DFT results

[DFT-r2SCAN] CsCd(CO3)2 (space group C2/c): magnetization M = 0.10 Bohr magnetons per atom
[r²SCAN+rVV10] orthorhombic cesium lithium antimonide CsLi₂Sb (space group Cmcm): magnetization M = 0.00 Bohr magnetons per atom
[DFT-r2SCAN] orthorhombic dysprosium nickel silicide DyNi₂Si (space group Pnma) (remark: 4f moments left out): magnetization M = 0.00 Bohr magnetons per atom
[DFT-r2SCAN] trigonal strontium magnesium rhodium oxide Sr₃MgRh₂O₉ (space group P3̄m1): magnetization M = 0.00 Bohr magnetons per atom
[r²SCAN+U] orthorhombic lithium manganese(II) phosphate (space group Cmcm): magnetization M = 0.00 Bohr magnetons per atom
[r²SCAN+rVV10] monoclinic potassium plutonium aluminum antimonide K₂PuAl₂Sb₄ (space group C2/m): magnetization M = 0.00 Bohr magnetons per atom
[r²SCAN+rVV10] trigonal Ce₂PCl₂ (space group P3̄m1): magnetization M = 0.44 Bohr magnetons per atom
[vdW-DF2] half-Heusler titanium cobalt antimonide: magnetization M = 0.00 Bohr magnetons per atom
[r²SCAN+U] SrNi2V2O8·2H2O (space group C2/m): magnetization M = 0.00 Bohr magnetons per atom
[r²SCAN+U] monoclinic lead iron plutonium oxide PbFePuO₅ (space group C2/c): magnetization M = 0.00 Bohr magnetons per atom
[r²SCAN+rVV10] Pb13TcS14 (space group R-3) (remark: the magnetic order is undecided): magnetization M = 0.08 Bohr magnetons per atom
[optB88-vdW] GdNi (space group Cmcm) (remark: in its own antiferromagnetic order): magnetization M = 0.00 Bohr magnetons per atom [experimental value: net moment = 3.6 μB/atom]
[r²SCAN+rVV10] orthorhombic AsP (space group Pnnm): magnetization M = 0.00 Bohr magnetons per atom
[r²SCAN+rVV10] tetragonal Ag₂CuAsSe₄ (space group I4̄2m): magnetization M = 0.00 Bohr magnetons per atom
[r²SCAN+rVV10] monoclinic Cd₂AsSe₄F (space group P2₁/m): magnetization M = 0.00 Bohr magnetons per atom
[DFT-r2SCAN] orthorhombic Y-Co-Au compound Y₆Co₂Au (space group Immm): magnetization M = 0.04 Bohr magnetons per atom